{"compound": "manganese monofluoride", "space_group": "R-3m, #166", "system": "double counting: following, kelvin: 600", "method": "PBEsol+DMFT at 600 K, paramagnetic", "gap in the paramagnetic DMFT spectral function [eV]": 0.0, "maximum persistent local moment μ_loc (one Cartesian component, paramagnetic DMFT) [μ_B]": 4.7, "largest unscreened (instantaneous) local moment along one axis within DMFT [μ_B]": 4.71}
{"compound": "MoCoCu2", "space_group": "P4mm, #99", "method": "PBEsol", "bulk modulus B0 [GPa]": 207}
{"compound": "CsK3F4", "space_group": "Pm-3m", "method": "WC", "remark": "doubtful: it includes the strain energy of another functional's geometry", "formation energy referenced to the Fm-3m phases of CsF and KF [meV per atom]": 44.13}
{"compound": "CsCu4Se4", "space_group": "P2_1/m, #11", "method": "r2SCAN+rVV10", "atomic volume [Å³/atom]": 25}
{"compound": "Ag3Rh", "space_group": "Pm-3m, #221", "method": "LDA", "atomic volume [Å³/atom]": 15}
{"compound": "ScBe2P2", "space_group": "P-3m1, #164", "method": "r2SCAN", "bulk resistivity at room temperature [μΩ cm]": 18}
{"compound": "TiW5N6", "space_group": "C2/m, #12", "method": "PET-OMat-S (machine-learned potential)", "lowest q = 0 optical phonon frequency ν_opt (minus sign if imaginary) [cm⁻¹]": -206.9}
{"compound": "Cs2BaSnTe4", "space_group": "I-42m, #121", "method": "r2SCAN", "mass per unit volume [g cm⁻³]": 4.81, "decomposition energy ΔEd (compound minus competing phases) [meV per atom]": 35, "cohesive energy [eV per atom]": 3.13}
{"compound": "PbBi2Te4", "system": "2D form, bilayer, parallel stacking, Te over Bi", "method": "HSE06", "computed minimum direct band gap [eV]": 1.143}
{"compound": "ilmenite-type NiMnO3", "system": "transition: Curie", "measured": "Curie temperature = 437 K", "method": "r2SCAN+rVV10 fit to orders, Monte Carlo", "Curie temperature TC by total-energy mapping [K]": 425}
{"compound": "Th2SbN2(105) slab", "space_group": "I4/mmm, #139", "method": "r2SCAN", "surface energy σ [J m⁻²]": 1.0}
{"compound": "Ag2Hg", "space_group": "P6_3/mmc, #194", "method": "PET-OMAD-S (machine-learned potential)", "atomic volume [Å³/atom]": 18}